crystal & space group & case & theory & remark & result & lab value \\
\hline
Hf2Cu2Be15 & R-3m & - & DFT-r2SCAN & - & mean net atomic charge of Hf from Bader analysis 1.43 e; mean net atomic charge of Cu from Bader analysis -2.14 e & - \\
Cd3Hg2S4Te & Imm2 & -1.5% biaxial strain in the (100) plane & Stillinger-Weber (force field) & - & lowest zone-center optical phonon frequency (negative if imaginary) 45.03 cm^-1 & - \\
cobalt-boron-phosphorus glass (57 at.% Co, 34 at.% B and 9 at.% P) & - & - & DFT-r2SCAN & a learned potential made the glass & constant-volume specific heat (harmonic approximation, 100 K) 0.209 kJ/(kg K); constant-volume specific heat (harmonic approximation, 150 K) 0.322 kJ/(kg K); constant-volume specific heat (harmonic approximation, 200 K) 0.402 kJ/(kg K); constant-volume specific heat (harmonic approximation, 250 K) 0.457 kJ/(kg K); constant-volume specific heat (harmonic approximation, 300 K) 0.495 kJ/(kg K); constant-volume specific heat (harmonic approximation, 400 K) 0.542 kJ/(kg K) & - \\
CoRh3Ir4 & C2/m, No. 12 & - & DFT-r2SCAN & - & net spin moment 0.00 Bohr magnetons per atom & - \\
Ca2Ti7O16 & R-3, No. 148 & - & DFT-r2SCAN & - & axial strain εa (%) at a volume strain of 1% 0.35; percent change in lattice parameter c per 1% change in volume 0.30 & - \\
Li2Mo2O5(SeO3)2 & Pmn21, No. 31 & - & PBE0 & - & formation energy from the elements -1.60 eV/atom & - \\
Na2BeGeAs2 & P3m1, No. 156 & neutral germanium self-interstitial, 54-atom supercell & DFT-r2SCAN & - & calculated widest band gap in the vicinity of the Fermi level 0.824 eV; calculated energy separation between the highest filled and lowest empty states 0.000 eV & - \\
Ti2CrRu & Fm-3m & - & rSCAN & - & cell volume per atom 14.6 Å3/atom & - \\
TaNiS3 & P21/m, No. 11 & - & DFT-HSE06 & - & calculated bandgap 0.00 eV & - \\
polar orthorhombic ZrO2 & - & barium on the zirconium site & DD-RSH-CAM & - & E(0/2-) - E_VBM 2.28 eV; E_CBM - E(0/2-) 4.16 eV & - \\
LaAu3Si & I4mm & (001) surface, ending in Au over La and, on the other side, ending in 2 Au over Si & DFT-r2SCAN & - & mean specific surface energy 1.07 J/m²; half the trace of the mean surface stress tensor (tensile positive) 0.4 N/m & - \\
chalcopyrite CdGeP2 & I-42d, No. 122 & - & DFT-HSE06 & - & cell volume per atom 22.5 Å3/atom & volume = 22.15 Å³/atom (diffraction) \\
Hf2ZrIrAg2Al3 & Amm2, No. 38 & - & DFT-r2SCAN & - & absorption cross section per unit volume of a small sphere in water from 400 to 700 nm 16 μm²/μm³; absorption cross section per unit volume of a small sphere in water from 700 to 1350 nm 5.6 μm²/μm³ & - \\
(110)-oriented chalcopyrite CuBSe2 surface & I-42d, No. 122 & film thickness 7.4 Å & DFT-PBEsol & - & calculated Eg (direct) 1.083 eV & - \\
Y2AgCuO4 & P-6m2 & holes & r2SCAN+SOC & - & maximum S²σ/τ at room temperature 22 ×10¹⁰ W/(m K² s); maximum S²σ/τ at 600 K 31 ×10¹⁰ W/(m K² s); maximum S²σ/τ at 900 K 32 ×10¹⁰ W/(m K² s) & - \\
Ba2CuWO6 & C2 & - & r2SCAN+U & - & mean net atomic charge of Ba from Bader analysis 1.63 e; mean net atomic charge of Cu from Bader analysis 1.20 e; mean net atomic charge of W from Bader analysis 3.14 e; mean net atomic charge of O from Bader analysis -1.27 e & - \\